Computed values

YSc₂Ag₃ (No. 123); r2SCAN; plasma frequency: 4.73 eV; √⟨v_F²⟩: 5.23 ×10⁵ m/s; figure of merit ρ0λ: 12.2 ×10⁻¹⁶ Ω m²; lowest Drude plasma frequency: 4.02 eV; maximum plasma frequency: 5.05 eV; electrical resistivity times electron mean free path (ρ·λ) for transport along the best axis: 10.5 ×10⁻¹⁶ Ω m²
ordered Ba₀.₅Sr₀.₅CuSb (No. 164); r²SCAN+rVV10; plasma frequency: 0.64 eV; √⟨v_F²⟩: 2.68 ×10⁵ m/s; figure of merit ρ0λ: 400 ×10⁻¹⁶ Ω m²; lowest Drude plasma frequency: 0.30 eV; maximum plasma frequency: 0.76 eV; electrical resistivity times electron mean free path (ρ·λ) for transport along the best axis: 290 ×10⁻¹⁶ Ω m²
WRhIr₂ (No. 38); r2SCAN; plasma frequency: 4.46 eV; √⟨v_F²⟩: 4.27 ×10⁵ m/s; figure of merit ρ0λ: 11.4 ×10⁻¹⁶ Ω m²; lowest Drude plasma frequency: 4.20 eV; maximum plasma frequency: 4.61 eV; electrical resistivity times electron mean free path (ρ·λ) for transport along the best axis: 10.4 ×10⁻¹⁶ Ω m²
Pd₈TeSe₂ (No. 12); r2SCAN; plasma frequency: 3.31 eV; √⟨v_F²⟩: 3.59 ×10⁵ m/s; figure of merit ρ0λ: 17.4 ×10⁻¹⁶ Ω m²; lowest Drude plasma frequency: 3.00 eV; maximum plasma frequency: 3.77 eV; electrical resistivity times electron mean free path (ρ·λ) for transport along the best axis: 14.6 ×10⁻¹⁶ Ω m²
TaNbSe₃ (No. 11); r2SCAN; plasma frequency: 1.89 eV; √⟨v_F²⟩: 3.02 ×10⁵ m/s; figure of merit ρ0λ: 45.1 ×10⁻¹⁶ Ω m²; lowest Drude plasma frequency: 1.39 eV; maximum plasma frequency: 2.40 eV; electrical resistivity times electron mean free path (ρ·λ) for transport along the best axis: 31.3 ×10⁻¹⁶ Ω m²
Ba₂Pt₅Au₅ (No. 47); r2SCAN; plasma frequency: 3.89 eV; √⟨v_F²⟩: 5.57 ×10⁵ m/s; figure of merit ρ0λ: 20.4 ×10⁻¹⁶ Ω m²; lowest Drude plasma frequency: 3.21 eV; maximum plasma frequency: 4.71 eV; electrical resistivity times electron mean free path (ρ·λ) for transport along the best axis: 16.0 ×10⁻¹⁶ Ω m²
AcPtAl2Ge (I4mm); r2SCAN; plasma frequency: 3.79 eV; √⟨v_F²⟩: 6.68 ×10⁵ m/s; figure of merit ρ0λ: 23.7 ×10⁻¹⁶ Ω m²; lowest Drude plasma frequency: 3.40 eV; maximum plasma frequency: 3.97 eV; electrical resistivity times electron mean free path (ρ·λ) for transport along the best axis: 22.9 ×10⁻¹⁶ Ω m²
Gd₂YCuAl₃Si₂ (No. 38); r2SCAN; plasma frequency: 3.01 eV; √⟨v_F²⟩: 4.09 ×10⁵ m/s; figure of merit ρ0λ: 23.5 ×10⁻¹⁶ Ω m²; lowest Drude plasma frequency: 2.53 eV; maximum plasma frequency: 3.45 eV; electrical resistivity times electron mean free path (ρ·λ) for transport along the best axis: 18.3 ×10⁻¹⁶ Ω m²
SrPd₄Bi (No. 216); r2SCAN; plasma frequency: 3.49 eV; √⟨v_F²⟩: 3.04 ×10⁵ m/s; figure of merit ρ0λ: 14.0 ×10⁻¹⁶ Ω m²
CsCl-type YZn; r2SCAN; plasma frequency: 4.51 eV; √⟨v_F²⟩: 4.32 ×10⁵ m/s; figure of merit ρ0λ: 11.3 ×10⁻¹⁶ Ω m²
Nb6C5 (P3112); r2SCAN; plasma frequency: 2.55 eV; √⟨v_F²⟩: 3.04 ×10⁵ m/s; figure of merit ρ0λ: 25.5 ×10⁻¹⁶ Ω m²; lowest Drude plasma frequency: 2.15 eV; maximum plasma frequency: 2.73 eV; electrical resistivity times electron mean free path (ρ·λ) for transport along the best axis: 22.3 ×10⁻¹⁶ Ω m²
Nb₅Mo₅Si₆ (No. 8); r2SCAN; plasma frequency: 2.48 eV; √⟨v_F²⟩: 2.49 ×10⁵ m/s; figure of merit ρ0λ: 21.9 ×10⁻¹⁶ Ω m²; lowest Drude plasma frequency: 2.26 eV; maximum plasma frequency: 2.86 eV; electrical resistivity times electron mean free path (ρ·λ) for transport along the best axis: 17.0 ×10⁻¹⁶ Ω m²
Nd2AlGe6 (C2/m); r2SCAN; plasma frequency: 3.05 eV; √⟨v_F²⟩: 5.68 ×10⁵ m/s; figure of merit ρ0λ: 33.4 ×10⁻¹⁶ Ω m²; lowest Drude plasma frequency: 2.00 eV; maximum plasma frequency: 3.62 eV; electrical resistivity times electron mean free path (ρ·λ) for transport along the best axis: 24.6 ×10⁻¹⁶ Ω m²
TaRuPd₂ (No. 123); r2SCAN; plasma frequency: 4.53 eV; √⟨v_F²⟩: 3.80 ×10⁵ m/s; figure of merit ρ0λ: 10.9 ×10⁻¹⁶ Ω m²; lowest Drude plasma frequency: 3.90 eV; maximum plasma frequency: 5.57 eV; electrical resistivity times electron mean free path (ρ·λ) for transport along the best axis: 6.54 ×10⁻¹⁶ Ω m²
Ca2MnRh4Sb3 (P-4m2); r2SCAN; plasma frequency: 2.36 eV; √⟨v_F²⟩: 2.92 ×10⁵ m/s; figure of merit ρ0λ: 28.2 ×10⁻¹⁶ Ω m²; lowest Drude plasma frequency: 1.36 eV; maximum plasma frequency: 2.72 eV; electrical resistivity times electron mean free path (ρ·λ) for transport along the best axis: 21.2 ×10⁻¹⁶ Ω m²
Sc6CBi2 (Fm-3m); r2SCAN; plasma frequency: 2.58 eV; √⟨v_F²⟩: 3.02 ×10⁵ m/s; figure of merit ρ0λ: 24.0 ×10⁻¹⁶ Ω m²; charge-current spin polarization Pj: -18 %
Mg2Ga2Sn (P4/mbm); r2SCAN; plasma frequency: 7.89 eV; √⟨v_F²⟩: 11.9 ×10⁵ m/s; figure of merit ρ0λ: 9.86 ×10⁻¹⁶ Ω m²; lowest Drude plasma frequency: 7.46 eV; maximum plasma frequency: 8.69 eV; electrical resistivity times electron mean free path (ρ·λ) for transport along the best axis: 8.57 ×10⁻¹⁶ Ω m²
Y₂NiRh₃Ge₄ (No. 115); r2SCAN; plasma frequency: 4.28 eV; √⟨v_F²⟩: 4.76 ×10⁵ m/s; figure of merit ρ0λ: 13.5 ×10⁻¹⁶ Ω m²; lowest Drude plasma frequency: 2.99 eV; maximum plasma frequency: 4.80 eV; electrical resistivity times electron mean free path (ρ·λ) for transport along the best axis: 10.9 ×10⁻¹⁶ Ω m²
Ba₂Pt₂In (No. 15); r2SCAN; plasma frequency: 1.81 eV; √⟨v_F²⟩: 3.52 ×10⁵ m/s; figure of merit ρ0λ: 58.3 ×10⁻¹⁶ Ω m²; lowest Drude plasma frequency: 1.49 eV; maximum plasma frequency: 2.19 eV; electrical resistivity times electron mean free path (ρ·λ) for transport along the best axis: 42.9 ×10⁻¹⁶ Ω m²
Hf4CN (I41md); r2SCAN; plasma frequency: 3.65 eV; √⟨v_F²⟩: 4.43 ×10⁵ m/s; figure of merit ρ0λ: 17.0 ×10⁻¹⁶ Ω m²; lowest Drude plasma frequency: 3.52 eV; maximum plasma frequency: 3.89 eV; electrical resistivity times electron mean free path (ρ·λ) for transport along the best axis: 14.1 ×10⁻¹⁶ Ω m²
SrAu3Ga4 (P4/mmm); r2SCAN; plasma frequency: 6.06 eV; √⟨v_F²⟩: 9.31 ×10⁵ m/s; figure of merit ρ0λ: 12.9 ×10⁻¹⁶ Ω m²; lowest Drude plasma frequency: 4.44 eV; maximum plasma frequency: 6.72 eV; electrical resistivity times electron mean free path (ρ·λ) for transport along the best axis: 10.4 ×10⁻¹⁶ Ω m²
Y₄Au₃Si (No. 25); r2SCAN; plasma frequency: 2.92 eV; √⟨v_F²⟩: 3.95 ×10⁵ m/s; figure of merit ρ0λ: 25.4 ×10⁻¹⁶ Ω m²; lowest Drude plasma frequency: 1.22 eV; maximum plasma frequency: 3.99 eV; electrical resistivity times electron mean free path (ρ·λ) for transport along the best axis: 12.9 ×10⁻¹⁶ Ω m²
Sc₂NiZn₃ (No. 166); r2SCAN; plasma frequency: 4.65 eV; √⟨v_F²⟩: 4.63 ×10⁵ m/s; figure of merit ρ0λ: 10.9 ×10⁻¹⁶ Ω m²; lowest Drude plasma frequency: 4.50 eV; maximum plasma frequency: 4.72 eV; electrical resistivity times electron mean free path (ρ·λ) for transport along the best axis: 10.6 ×10⁻¹⁶ Ω m²
CaAg6Ga6 (Immm); r2SCAN; plasma frequency: 5.30 eV; √⟨v_F²⟩: 8.18 ×10⁵ m/s; figure of merit ρ0λ: 15.4 ×10⁻¹⁶ Ω m²; lowest Drude plasma frequency: 5.02 eV; maximum plasma frequency: 5.71 eV; electrical resistivity times electron mean free path (ρ·λ) for transport along the best axis: 13.5 ×10⁻¹⁶ Ω m²
Sc₂ZrNi₄Ge₂Si₂ (No. 71); r2SCAN; plasma frequency: 2.61 eV; √⟨v_F²⟩: 2.32 ×10⁵ m/s; figure of merit ρ0λ: 19.1 ×10⁻¹⁶ Ω m²; lowest Drude plasma frequency: 2.02 eV; maximum plasma frequency: 3.04 eV; electrical resistivity times electron mean free path (ρ·λ) for transport along the best axis: 15.5 ×10⁻¹⁶ Ω m²
Y6Ni2Ag (Immm); r2SCAN; plasma frequency: 1.55 eV; √⟨v_F²⟩: 1.46 ×10⁵ m/s; figure of merit ρ0λ: 33.1 ×10⁻¹⁶ Ω m²; lowest Drude plasma frequency: 1.27 eV; maximum plasma frequency: 1.78 eV; electrical resistivity times electron mean free path (ρ·λ) for transport along the best axis: 27.6 ×10⁻¹⁶ Ω m²
Bi2In3O8 (C2/m); r2SCAN; plasma frequency: 1.50 eV; √⟨v_F²⟩: 1.96 ×10⁵ m/s; figure of merit ρ0λ: 45.2 ×10⁻¹⁶ Ω m²; lowest Drude plasma frequency: 1.27 eV; maximum plasma frequency: 1.79 eV; electrical resistivity times electron mean free path (ρ·λ) for transport along the best axis: 33.3 ×10⁻¹⁶ Ω m²
AuTi₃S₆ (No. 148); r2SCAN; plasma frequency: 2.14 eV; √⟨v_F²⟩: 3.18 ×10⁵ m/s; figure of merit ρ0λ: 35.4 ×10⁻¹⁶ Ω m²; lowest Drude plasma frequency: 1.34 eV; maximum plasma frequency: 2.44 eV; electrical resistivity times electron mean free path (ρ·λ) for transport along the best axis: 27.7 ×10⁻¹⁶ Ω m²
Y6Mg23Ga (Fm-3m); r2SCAN; plasma frequency: 2.47 eV; √⟨v_F²⟩: 3.49 ×10⁵ m/s; figure of merit ρ0λ: 30.8 ×10⁻¹⁶ Ω m²
PtSi (No. 63); r2SCAN; plasma frequency: 4.25 eV; √⟨v_F²⟩: 6.48 ×10⁵ m/s; figure of merit ρ0λ: 19.9 ×10⁻¹⁶ Ω m²; lowest Drude plasma frequency: 3.68 eV; maximum plasma frequency: 4.90 eV; electrical resistivity times electron mean free path (ρ·λ) for transport along the best axis: 15.6 ×10⁻¹⁶ Ω m² [measured: PtSi (Pnma): plasma energy = 3.69 eV (film, IR ellipsometry)]
TaRhP (P-62m); r2SCAN; plasma frequency: 2.23 eV; √⟨v_F²⟩: 2.73 ×10⁵ m/s; figure of merit ρ0λ: 30.5 ×10⁻¹⁶ Ω m²; lowest Drude plasma frequency: 1.98 eV; maximum plasma frequency: 2.65 eV; electrical resistivity times electron mean free path (ρ·λ) for transport along the best axis: 23.1 ×10⁻¹⁶ Ω m²
Rh6SiB2 (Immm); r2SCAN; plasma frequency: 2.76 eV; √⟨v_F²⟩: 2.01 ×10⁵ m/s; figure of merit ρ0λ: 14.3 ×10⁻¹⁶ Ω m²; lowest Drude plasma frequency: 2.37 eV; maximum plasma frequency: 3.12 eV; electrical resistivity times electron mean free path (ρ·λ) for transport along the best axis: 11.7 ×10⁻¹⁶ Ω m²